| compound | space group | system | functional | remark | result | experiment |
|---|---|---|---|---|---|---|
| ABW-type RbAlSiO4 | - | - | r2SCAN meta-GGA | - | bulk/shear modulus ratio 1.58; longitudinal sound velocity 5.32 km s⁻¹; speed of sound (transverse waves) 3.11 km s⁻¹; mean sound velocity vm 3.45 km s⁻¹; characteristic Debye temperature Θ 414 K; minimum lattice thermal conductivity κ_min 1.0 W m⁻¹ K⁻¹ | - |
| Fm-3m NaCl(100) on top of F-43m InP(100) | - | - | r2SCAN+rVV10 | - | W_sep 0.282 J m⁻²; shortest interatomic distance across the interface 2.82 Å; interface dipole barrier -0.504 eV | - |
| C6H6CuIN2O | #14 | - | r2SCAN+rVV10 | - | modulus of rigidity (G) 7.2 GPa; Young's modulus 19.2 GPa; Poisson coefficient 0.32; theoretical density 2.70 g/cm3; modulus of hydrostatic compression 17.0 GPa; AU 0.92 | - |
| Na2CuNiF6 | #14 | - | r2SCAN+U | - | magnetization M 0.00 μ_B/atom | - |
| cesium monofluorophosphate (Cs2PO3F) | #62 | - | r2SCAN meta-GGA | - | isochoric specific heat capacity (298 K) 0.368 J/(g K) | - |
| Sc4TiN4 | #87 | - | r2SCAN meta-GGA | - | elastic stiffness C16 -21.0 GPa | - |
| Ag3TeBr2Cl6 | #12 | - | r2SCAN+rVV10 | - | μ_Br 0.06 μ_B | - |
| Mg2CoO4 | #227 | - | HSE06 hybrid DFT | - | theoretical smallest direct gap 2.58 eV | - |
| Rb2InBiIBr5 | #1 | lattice fixed to that of K2InBiIBr5 | HSE06 hybrid DFT | - | theoretical E_gap 1.30 eV | - |
| C14H8N6Ni2 | #15 | - | r2SCAN+rVV10 shifted to the HSE06 gap | - | RI (long-wavelength limit) 1.89; electronic dielectric constant 3.56; real refractive index (589 nm) 1.95; long-wavelength Δn 0.378; birefringence at a wavelength of 589 nm 0.427; constringence 20 | - |
| SrNiP2O7 | #14 | T/K = 600 | r2SCAN+U | - | lattice thermal conductivity along the a axis within a single 100 nm grain 1.4 W m⁻¹ K⁻¹; b-axis lattice thermal conductivity of a single 100 nm grain 1.5 W m⁻¹ K⁻¹; c-axis lattice thermal conductivity of a single 100 nm grain 1.3 W m⁻¹ K⁻¹ | - |
| Tl2TcBr4Cl2 | #12 | - | r2SCAN+rVV10 | - | cell volume per atom 28.3 Å3/atom | - |
| rhodium monoarsenide (RhAs) | #62 | - | DFT (PBEsol) | - | bulk elastic modulus 182 GPa | - |
| Cu2Al2TeSe3 | #5 | hole-type charge carriers | r2SCAN + spin-orbit coupling | - | maximum power factor divided by relaxation time at 300 K 13 ×10¹⁰ W/(m K² s); maximum power factor divided by relaxation time at 600 K 38 ×10¹⁰ W/(m K² s); maximum power factor divided by relaxation time at 900 K 54 ×10¹⁰ W/(m K² s) | - |
| Pt2Ge3 | #194 | - | AM05 | - | cell volume per atom 17.5 Å3/atom | - |
| ordered CdS0.2Se0.8 | #119 | - | SCAN+rVV10 | doubtful: it includes the strain energy of another functional's geometry | heat of formation -0.69 eV per atom | - |
| C8H20BNaO4 | #18 | - | r2SCAN+rVV10 | - | highest phonon frequency ω_max 3106 cm-1; highest Γ-point LO phonon wavenumber 3106 cm-1 | - |
| amorphous SnGe5SbTe3 | - | - | r2SCAN+rVV10 | a learned potential made the glass; its conductivities tend to be high | Cahill-Pohl lower limit to the thermal conductivity at 300 K 0.38 W m⁻¹ K⁻¹; high-T Cahill-Watson-Pohl minimum thermal conductivity 0.39 W m⁻¹ K⁻¹; longitudinal wave velocity 3.08 km s⁻¹; transverse sound speed cT 1.72 km s⁻¹ | - |
| amorphous InGaZnO4 | - | point defect Ta_Ga, average over sites | r2SCAN meta-GGA | the same calculation in HSE06 failed its lab check; a learned potential made the glass | (0/+2) level relative to the valence band maximum 2.24 eV | - |
| IrBe2Al | #225 | - | DFT (PBEsol) | - | heat of formation -0.38 eV per atom | - |
| ZrMoSeTe3 | #156 | - | rev-vdW-DF2 | - | density of states within about 0.2 eV of the Fermi energy 0.286 states/eV per atom | - |
| RbBaVF6 | P3m1 | - | r2SCAN+U | - | heat of formation -3.57 eV per atom | - |
| CaTcO3 | #62 | - | r2SCAN meta-GGA | - | modulus of rigidity (G) 91.4 GPa; Young's modulus 236 GPa; Poisson coefficient 0.29; theoretical density 5.33 g/cm3; modulus of hydrostatic compression 190 GPa; AU 0.40 | - |
| Pt3Sn(111) coating on rutile-type GeO2(101) | - | - | r2SCAN+rVV10 | - | film–substrate separation 1.93 Å | - |
| La6MnGe2S14 | #143 | - | r2SCAN and PBEsol+U | signs depend on the cell's orientation | piezoelectric modulus e11 0.02 C m⁻²; piezoelectric modulus e14 -0.02 C m⁻²; piezoelectric modulus e15 -0.20 C m⁻²; piezoelectric modulus e22 -0.01 C m⁻²; piezoelectric modulus e31 -0.44 C m⁻²; piezoelectric modulus e33 0.60 C m⁻² | - |
| Hf2MoCN2 | Imm2 | - | HSE06 hybrid DFT | doubtful: it includes the strain energy of another functional's geometry | heat of formation -1.10 eV per atom | - |
| Li3SeH | Pm-3m | - | HSE06 hybrid DFT | - | cell length a 3.918 Å; theoretical density 2.783 g/cm3; mean distance to the closest neighbouring atom 2.121 Å; distance from hydrogen to the closest atom in its first coordination shell 1.959 Å; longest H–neighbour distance in the first coordination sphere 1.959 Å | a = 3.974 Å (cubic antiperovskite, 300 K, powder XRD) |
| ordered Ba0.5Ca0.5S | #166 | biaxially strained by -0.8% in the (0001) plane | DFT (PBEsol) | without LO-TO splitting | highest optical phonon frequency at Γ 249 cm-1 | - |
| nickel metavanadate (NiV2O6) | #2 | - | r2SCAN+U+rVV10 | the magnetic order is undecided | magnetization M 0.22 μ_B/atom | - |
| Ba3Ru2O7 | #139 | (103)-oriented surface, terminated by a half-occupied layer of O over Ba | r2SCAN meta-GGA | - | out-of-plane displacement of outer oxygen atoms (positive away from the slab centre) 0.01 Å | - |
| K6Na15Tl18H | #200 | - | r2SCAN meta-GGA | - | heat of formation -0.16 eV per atom | - |
| amorphous Sb-Te-Ge (31 at.% Te and 26 at.% Ge, balance Sb) | - | - | r2SCAN+rVV10 | a learned potential made the glass | mass per unit volume 5.84 g/cm3 | - |